Computed values

## Sr3SnGeN2 [P2_1/m]
r2SCAN+rVV10, from the Fermi surface results
mean intraband plasma frequency: 2.21 eV

## YAu9 [P4/m]
r²SCAN results
formation energy: -0.29 eV/atom

## CaF2 [Pnma]
PBEsol+SOC results
calculated minimum direct band gap: 7.244 eV
expt.: CaF2 (Fm-3m): smallest direct gap = 12.1 eV (far-UV reflectance)

## LiBGeO4 [I-4], (001) in-plane biaxial strain of +1.6%
PBEsol results
ε⊥ (normal to the (001) plane): -1.579 %

## rock-salt MgS [Fm-3m]
GW (G0W0@PBE) results
calculated minimum direct band gap: 5.261 eV

## WS2, sheet, two layers, parallel, S over S
LDA results
adhesion energy between the two layers: 0.077 J m-2

## BeZn2S2Se [Imm2], (010)-oriented surface, thickness t = 5.6 Å
r²SCAN results
surface energy per unit area: 0.62 J m-2

## KHCl2 [R-3m]
r2SCAN+rVV10 results
calculated electronic band gap: 6.04 eV

## InAl2PAs2 [P3m1]
PET-OMat-S (machine-learned potential) results
volume: 24.4 Å^3/atom

## GeF2 [P2_12_12_1]
r2SCAN+D4 results
volume: 15.6 Å^3/atom
expt.: volume = 16.73 Å³/atom (diffraction)

## K4CdP2 [R-3m]
HSE06 results
calculated electronic band gap: 1.47 eV

## Cd2SbI [I-42d]
r²SCAN results
magnetic moment per atom: 0.00 Bohr magnetons per atom